{"formula": "monoclinic Ag2NOF7", "sg": "C2, #5", "xc": "DFT-HSE06", "calculated band gap [eV]": 3.34}
{"formula": "monoclinic La3Cu2Si4", "sg": "C2/m, #12", "xc": "DFT-r2SCAN", "elastic constant (C44) [GPa]": 69.2, "elastic constant (C55) [GPa]": 58.4, "elastic constant (C66) [GPa]": 67.0, "elastic constant (C15) [GPa]": -13.3, "elastic constant (C25) [GPa]": 4.5, "elastic constant (C35) [GPa]": -13.8}
{"formula": "Ca3Sc2Bi4", "sg": "C2/m", "xc": "r²SCAN+rVV10", "field gradient Vzz (Sc) [×10²¹ V/m²]": -0.93, "field gradient's asymmetry (Sc)": 0.15, "quadrupole coupling size (Sc) [MHz]": 4.96, "highest NQR line (Sc) [MHz]": 1.06}
{"formula": "Sn-terminated SrSnO3(010) (orthorhombic perovskite structure) with a Rh(001) overlayer", "xc": "r²SCAN+rVV10", "remark": "this method failed a lab check: a work of adhesion's change between two substrates", "work of separation [J/m²]": 2.31, "work of adhesion (at most twice the metal's surface energy) [J/m²]": 2.31, "contact angle [degrees]": 104}
{"formula": "NaTlZrCl6", "sg": "P-31c", "xc": "r²SCAN+rVV10", "energy above hull [meV/atom]": 32, "cohesive energy [eV/atom]": 3.90, "density [g/cm³]": 3.32, "formation energy with spin-orbit coupling [eV/atom]": -1.949}
{"formula": "rhombohedral PbBi2Te4", "sg": "R-3m, #166", "measured": "band gap 0.23 eV (an indirect gap, at 17 K, by angle-resolved photoemission, on a single crystal)", "xc": "HSE06+D3", "calculated band gap [eV]": 0.77}
{"formula": "TiNiAu2", "sg": "Pmmn", "xc": "DFT-r2SCAN", "volume [Å³/atom]": 15.1}
{"formula": "tetragonal Sr2Ir3AgSn4", "sg": "P-4m2, #115", "xc": "DFT-r2SCAN", "calculated band gap with spin-orbit coupling [eV]": 0.00}